DFT results

LaPO4 [P21/c] / r2SCAN+D4 / isotropic shear modulus: 55.3 GPa / isotropic Young's modulus: 144 GPa / isotropic Poisson's ratio: 0.300 / elastic constant C11: 259 GPa / elastic constant C12: 75.0 GPa / elastic constant C13: 71.9 GPa; vs measured: shear modulus 58 GPa (polycrystal), Young's modulus 133 GPa (polycrystal), Poisson's ratio 0.28 (monazite)
BaCuSi<sub>2</sub>P<sub>3</sub> [P2<sub>1</sub>/m, monoclinic], at 300 kelvin / r2SCAN meta-GGA / median free path (heat carriers): 12 nm / median speed (heat carriers): 1.9 km/s / median lifetime (heat carriers): 7.4 ps
ScAgCd<sub>2</sub> [Fm-3m, cubic], same cell size and shape as ScAgZn<sub>2</sub> / r2SCAN meta-GGA / lowest optical phonon at the zone centre (negative if imaginary): 159.4 cm⁻¹
YAlN<sub>2</sub> [P3<sub>1</sub>21, trigonal] / r2SCAN meta-GGA (remark: without LO-TO splitting) / highest zone-center phonon frequency: 858 cm-1